DFT results

CoNiRuW (space group Pmmm) by r²SCAN → magnitude of the spin contribution to the cobalt magnetic moment in the presence of SOC 1.49 μB
Ag2CaO12V4 (space group P4/nbm) by r²SCAN → me* in the ab plane 7.7 mₑ, electron effective mass along c 5.3 mₑ
LiNbO2 (space group P63/mmc), electrons by PBEsol on HSE06 bands + spin-orbit coupling → conductivity effective mass m*a (300 K) 1.8 mₑ, inertial (conductivity) effective mass parallel to c at 300 K 12 mₑ
Ge5Lu6Mg5O24 (space group I-42d) by a hybrid's calculation of manganese's light (HSE06 ΔSCF on r²SCAN+U's structure, scaled to measurement) → Eem(Mn²⁺) 2.1 eV